First-principles data

| Compound | Symmetry | System | measured | Method | Remark | Result |
|---|---|---|---|---|---|---|
| O9Rb2Si3Sn | P63/m | - | - | r²SCAN + SOC | - | valence spin splitting 0.00 meV; valence spin splitting coefficient α 0.00 eV Å; conduction spin splitting 0.00 meV; conduction spin splitting coefficient α 0.00 eV Å |
| BaMg5Sn2 | Immm | - | - | r2SCAN meta-GGA | - | mean Bader basin volume (Ba) 31.3 Å³; mean Bader basin volume (Mg) 13.2 Å³; mean Bader basin volume (Sn) 58.2 Å³ |
| FHg2O3P | Ibam | - | volume 17.48 Å³/atom (298 K, diffraction) | r2SCAN meta-GGA | - | volume 17.8 Å³/atom |
| Mg14MnAl | P-6m2 | - | - | r2SCAN meta-GGA | - | net magnetic moment 0.25 μB/atom |
| Co2CuF9 | C2 | - | - | r²SCAN+U | - | nearest neighbours (Co–F) 1.83 Å; nearest neighbours (Cu–F) 1.87 Å |
| Cs4NpSc3Se8 | R-3m | 237Np Mössbauer parameters | - | r²SCAN+rVV10 | - | isomer shift against NpAl2 (Np) 20 mm/s |
| TiGeCl6 | R3 | - | - | r²SCAN+rVV10 | - | change of the mean refractive index with pressure 161.42 10⁻³ per GPa; largest stress-optic coefficient 169.87 per TPa; largest acousto-optic figure of merit for longitudinal sound 997.63 10⁻¹⁵ s³/kg; largest Brillouin figure n⁷p²/ρv 10746 10⁻⁹ m² s/kg |
| rhombohedral RbLuO2(0001) deposited on hexagonal ZnO(0001)A | - | - | - | r²SCAN+rVV10 | - | work of separation 0.555 J/m²; shortest distance across 2.88 Å |
| Ir4O19Sr7 | P-1 | - | - | r²SCAN shifted to the HSE06 gap | - | calculated onset above band gap 0.03 eV; onset of direct absorption at 10 per μm 1.97 eV; direct absorption at 589 nm 16 per μm; efficiency of an ideal solar cell 0.5 μm thick by direct absorption 24.1 % |
| CuNiMnS4 | Imma | - | - | r2SCAN meta-GGA | - | magnetisation 0.21 T; spin polarisation at Fermi level -69 % |
| B2Bi4O9 | P21/c | - | - | r2SCAN meta-GGA | - | distance to the next valence band 0.00 eV |
| MoZn2 | Fd-3m | - | - | r2SCAN meta-GGA | - | states at the Fermi level 0.33 per eV per atom |
| C6H4BF3N2Se | P-1 | - | - | r²SCAN+rVV10 | - | nearest neighbours (C–H) 1.08 Å; nearest neighbours (C–N) 1.33 Å; nearest neighbours (B–F) 1.38 Å; nearest neighbours (N–Se) 1.77 Å |
| CoAu4Zn5 | P4/mmm | - | - | r2SCAN meta-GGA | metallic, and in good metals electrons carry most of the heat | bulk over shear modulus 4.39; longitudinal sound speed 3.68 km/s; transverse sound speed 1.54 km/s; mean sound speed 1.74 km/s; Debye temperature 210 K; minimum lattice thermal conductivity 0.62 W/(m K) |
| La2NS | R-3m | - | - | DFT (PBEsol) | - | net magnetic moment 0.00 μB/atom |
| FO4PaV | C2/m | - | - | r2SCAN meta-GGA | - | formation energy -3.31 eV/atom |
| C(111) | Fd-3m | - | surface energy 5.5 J/m² (diamond, (111) face, cleavage plane) | r2SCAN meta-GGA | - | surface energy 6.17 J/m2 |
| Sr2Cu3Al6 | P-62m | - | - | r2SCAN meta-GGA | - | electrons per atom (filled shells, Cu 3d) 9.7; band centre from the Fermi level (filled shells, Cu 3d) -3.35 eV; electrons per atom (filled shells, Al 3p) 2.4; band centre from the Fermi level (filled shells, Al 3p) -2.76 eV |
| B4NbTi3 | Pm | - | - | r2SCAN meta-GGA | - | reflectance (450 nm) 48 %; reflectance (550 nm) 49 %; reflectance (633 nm) 49 %; reflectance (650 nm) 49 % |
| Np2P2U3 | C2/m | - | - | r2SCAN meta-GGA | - | states at Fermi level with spin-orbit coupling 1.41 per eV per atom |
| CsIrO2 | R-3m | - | - | DFT (PBEsol) | doubtful | hole mass (harmonic mean over directions) 1.258 m_e |
| Al2Ni4Sr3 | C2/m | - | - | r2SCAN meta-GGA | - | mean Bader basin volume (Sr) 20.8 Å³; mean Bader basin volume (Ni) 25.1 Å³; mean Bader basin volume (Al) 15.0 Å³ |
| NbS4V | Cmm2 | - | - | r²SCAN+rVV10 | - | mean Bader charge (Nb) 1.81 e; mean Bader charge (V) 1.48 e; mean Bader charge (S) -0.82 e |
| AsBGaN | P-6m2 | at 1.5 GPa | - | MACE-MPA-0+D3(BJ) (machine-learned potential) | - | volume 14.5 Å³/atom |
| hafnon (HfO4Si) | - | titanium-vacancy pair (Ti_{Hf}–V_{Hf}) | - | HSE06 hybrid DFT | the host may rearrange around Ti_Hf–v_Hf(+2); shallow levels aren't counted | highest stable charge 2 e |
| Al3Sb3Si4 | Pc | - | - | r²SCAN+rVV10 | - | density 3.58 g/cm³; energy above competing phases 51 meV/atom; cohesive energy 3.98 eV/atom |
| tetragonal As2BaFe2 | I4/mmm | substitutional calcium on the barium site, 1 in 5 | - | SCAN | - | density of states within about 0.4 eV of the Fermi level 0.752 states/eV per atom |
| BeSe | P42/mnm | - | BeSe (F-43m): electronic permittivity 6.1 | r2SCAN meta-GGA | - | electronic permittivity 5.34; ionic permittivity 1.99; refractive index 2.31; birefringence 0.028; reflectance below the gap 0.157; electronic polarisability 5.08 Å³ per formula unit |
| Br2CeS2Tl2 | I4/mmm | - | - | HSE06 hybrid DFT | - | calculated least direct gap 1.64 eV; calculated band gap with spin-orbit coupling 1.47 eV; calculated least direct gap with spin-orbit coupling 1.47 eV |
| Ti2WPd3Ge3 | Amm2 | - | - | DFT-LDA | - | calculated band gap 0.00 eV |
| Ga7P6Sb | Cm | - | - | DFT (PBEsol) | doubtful | hole mass (harmonic mean over directions) 0.292 m_e |
| CoNi6Pd | P4/mmm | - | - | r2SCAN meta-GGA | - | interband ε2 (0.5 eV) 80; interband ε2 (0.75 eV) 41; interband ε2 (1 eV) 37; interband ε2 (1.25 eV) 35; interband ε2 (1.5 eV) 29; interband ε2 (2 eV) 21 |